| compound | space group | case | functional | calculated energy gap [eV] | experiment |
|---|---|---|---|---|---|
| La2Ni4SnP3 | P-4m2 | - | r2SCAN | 0.0 | - |
| K2US3 | C2/m | - | HSE06 | 2.5 | - |
| C6H18Cl4P2Si | P21/c | - | HSE06 | 5.5 | - |
| RbBaP | Pbcn | - | DD-r²SCANH with spin-orbit coupling | 2.5 | - |
| Y4AuCu2Zn(10-10) surface | R-3m | 4.3 Å slab | HSE06 | 0.0 | - |
| Ag3Cr(NH3)6(CN)6·2H2O | P-1 | - | r²SCAN+rVV10 | 3.2 | - |
| Pt2Ni | I4/mmm | - | r2SCAN | 0.0 | - |
| Y3GaO | Pm-3m | - | r2SCAN | 0.0 | - |
| CsLaMnS3 | Cmcm | - | HSE06 | 3.1 | - |
| monoclinic gallium oxide | - | geometry optimized with r2SCAN | an optimally tuned hybrid with spin-orbit coupling | 5.1 | band gap = 4.85 eV (beta, monoclinic) |
| Ca2MgAu2 | Immm | - | BEEF-vdW | 0.0 | - |
| zinc-blende beryllium telluride | - | -1.2% uniaxial deformation along [110] | GAM | 2.1 | unstrained BeTe (F-43m): band gap = 2.8 eV |
| Rb2TiF4Cl2 | C2/m | - | DD-RSH-CAM | 7.8 | - |
| itsiite (Ba2CaSi4B2O14) | - | - | r2SCAN | 5.5 | - |
| tetragonal barium peroxide | I4/mmm | - | LDA | 1.9 | - |
| BaSr2MgP2O | I4mm | - | HSE06 | 2.1 | - |
| Ta4InC2As | P-6m2 | - | AM05 | 0.0 | - |
| YAl3N4 | Cm | - | HSE06 | 3.7 | - |
| Nb2Fe3Co | R-3m | - | HSE03 | 0.0 | - |
| InAlN2 | Pna21 | - | HSE06 | 2.8 | Al0.5In0.5N (alloy, wurtzite, P63mc): optical gap = 2.56 eV (film, sputtered on sapphire, degenerate n-type 10^20-10^21 cm-3, Burstein-Moss shifted) |
| 9R lithium(0001) surface | - | 7.4 Å slab | HSE06 | 0.0 | bulk Li (R-3m): band gap = 0 eV (a metal, no gap) |
| BaThTe4 | C2/m | - | HSE06 | 0.0 | - |
| GePH | R3m | - | HSE06+D3 | 1.8 | - |
| CaMgLuWO6 | Cm | keeping the CaMgScWO6 lattice | PBEsol | 0.0 | - |